At the HSE06 hybrid DFT level, Fe₇O₄(PO₄)₄ [P1̄] shows a maximum absolute local magnetic moment on Fe (atomic-sphere integration) of 4.07 Bohr magnetons and a maximum absolute local magnetic moment on O (atomic-sphere integration) of 0.10 Bohr magnetons.
According to HSEsol, SnGeS₃ [P2₁/c] has a calculated energy band gap of 2.15 eV. In the lab, it shows a band gap of 2.23 eV.
According to DFT (PBEsol), Sr2NiAuAl4 [Amm2] (-3% biaxial strain in the (001) plane) has a DOS within ~0.2 eV of EF of 0.481 states/eV per atom and a mean in-plane stress σ∥ (positive = tensile) of -4.970 GPa.
At the HSE06 hybrid DFT level, N vacancy in LiSi2N3 [Cmc21] (site 4a at 0 0.23 0.57) (remark: further charges may be stable) shows a transition level (1-/3-) above Ev of 5.59 eV and a transition level (1-/3-) below Ec of 0.91 eV.
According to r2SCAN meta-GGA, ScZr₃C₄ [Pm3̄m] has a G-modulus of 146 GPa and a Young's modulus of 358 GPa.
At the r2SCAN meta-GGA level, La₂Rh₂Al [Cmce] shows a bulk modulus B0 of 82 GPa.
At the r2SCAN+D4 level, Ba₂CuAgO₃ [Cm] (remark: doubtful: it includes the strain energy of another functional's geometry) shows an energy relative to the composition-weighted average of Ba₂Cu₂O₃ and Ba₂Ag₂O₃ in their C2/m forms of 6.761 meV atom⁻¹.
At the r2SCAN+rVV10 level, a tetragonal NbP(001)/hexagonal LiO(101̄2) stack shows a minimum atom–atom distance between film and substrate of 1.86 angstrom.